Simulation summary

1. Y6NiAl2 (P-62m, no. 189): r2SCAN volume-specific absorption cross-section σ_abs/V of a small sphere in H₂O (400–700 nm) 20 μm²/μm³, volume-specific absorption cross-section σ_abs/V of a small sphere in H₂O (700–1350 nm) 7.0 μm²/μm³
2. Mn5Al8 (I-43m, no. 217): r2SCAN Mn 3d projected DOS at the Fermi level (states/eV per Mn atom) 0.56, Al 3p projected DOS at the Fermi level (states/eV per Al atom) 0.14
3. Ca2PtAuAl4 (Amm2, no. 38): r2SCAN Ca 3d projected DOS at the Fermi level (states/eV per Ca atom) 0.36, Pt 5d projected DOS at the Fermi level (states/eV per Pt atom) 0.16, Au 5d projected DOS at the Fermi level (states/eV per Au atom) 0.066, Al 3p projected DOS at the Fermi level (states/eV per Al atom) 0.38
4. Sr2InTaO6 (Fm-3m, no. 225): r2SCAN E_f -2.9 eV atom⁻¹
5. Mg10Si3O14(OH)4 (Pnn2): PBEsol shear modulus of a randomly oriented polycrystal 91.7 GPa, polycrystalline Young's modulus E 227 GPa, ν (polycrystalline) 0.238, single-crystal elastic constant C11 266 GPa, single-crystal elastic constant C12 68.4 GPa, single-crystal elastic constant C13 91.4 GPa; vs experiment: Mg10Si3O14(OH)4 (superhydrous B, Pnnm): shear modulus 96.99 GPa (Hill average of single-crystal elastic constants), Poisson's ratio 0.24 (Hill average of single-crystal elastic constants)
6. BiCrO3 (bismuth chromite) (P2_1/c, no. 14): r2SCAN+U energy above the convex hull 42 meV per atom, density ρ 8.19 g/cm^3, formation enthalpy with spin-orbit coupling -1.749 eV atom⁻¹; vs experiment: BiCrO3 (perovskite, C2/c): density 8.715 g/cm³ (from unit-cell volume)
7. HfTi2Pd4Sb4 (I-42m, no. 121): r2SCAN second-order elastic constant C11 157 GPa, second-order elastic constant C12 97.9 GPa, second-order elastic constant C13 95.9 GPa, second-order elastic constant C33 152 GPa, second-order elastic constant C44 50.2 GPa, second-order elastic constant C66 57.0 GPa
8. Cr2AlC (chromium aluminum carbide) (R3m, no. 160): r2SCAN wavenumber shift per unit pressure of the highest-lying mode 3.8 cm-1/GPa, mode Grüneisen parameter γ of the highest optical phonon 0.96, minimum mode Grüneisen parameter for frequencies at or above 50 cm-1 0.96, B 166 GPa; vs experiment: Cr2AlC (P63/mmc): bulk modulus 165 GPa (powder, synchrotron X-ray diffraction in diamond-anvil cell)
9. BaPr2ZnO5 (I4/mcm, no. 140), (101) surface plane, terminated by a half layer of O, with Pr beneath, from the bulk band edges: r2SCAN (remark: 4f levels left out) surface electron affinity (EA) 2.0 eV
10. Nb3SiN (Cmcm, no. 63): r2SCAN shear modulus of elasticity 124 GPa, modulus of elasticity 317 GPa, Poisson's ratio σ 0.28, density ρ 7.56 g/cm^3, bulk modulus 238 GPa, universal anisotropy factor AU 0.23
11. Sr3LaGe4O12 (Im-3m, no. 229): r2SCAN density ρ 6.39 g/cm^3, energy above the convex hull of competing phases 110 meV per atom, cohesion energy 5.43 eV atom⁻¹, total density of states (TDOS) at EF 0.04 per eV per atom
12. CaCo2SiSb (I4mm): HSE06 E_f -0.3 eV atom⁻¹
13. Er3Ni13B2 (P6/mmm, no. 191): r2SCAN second-order elastic constant C11 285 GPa, second-order elastic constant C12 114 GPa, second-order elastic constant C13 113 GPa, second-order elastic constant C33 334 GPa, second-order elastic constant C44 78.5 GPa
14. RuTa2O7F (Cmmm, no. 65): r2SCAN mean onsite force constant of the ruthenium atoms 490 N/m, mean onsite force constant of the tantalum atoms 470 N/m, mean onsite force constant of the oxygen atoms 244 N/m, mean onsite force constant of the fluorine atoms 142 N/m
15. Y2GeO4(CO3) (P-1, no. 2): r2SCAN second-order elastic constant C45 11.6 GPa, second-order elastic constant C46 7.9 GPa, second-order elastic constant C56 -0.1 GPa
16. MgO (Fm-3m), B on Mg's site next to a vacancy of Mg: r2SCAN pairing energy ((B_Mg–V_Mg)[2+] formed from B_Mg[+] + V_Mg[+], energy released on pairing) 0.88 eV, pairing energy ((B_Mg–V_Mg)[+] formed from B_Mg[+] + V_Mg[0], energy released on pairing) 1.17 eV, pairing energy ((B_Mg–V_Mg)[0] formed from B_Mg[+] + V_Mg[-], energy released on pairing) 1.51 eV, pairing energy ((B_Mg–V_Mg)[-] formed from B_Mg[+] + V_Mg[2-], energy released on pairing) 1.92 eV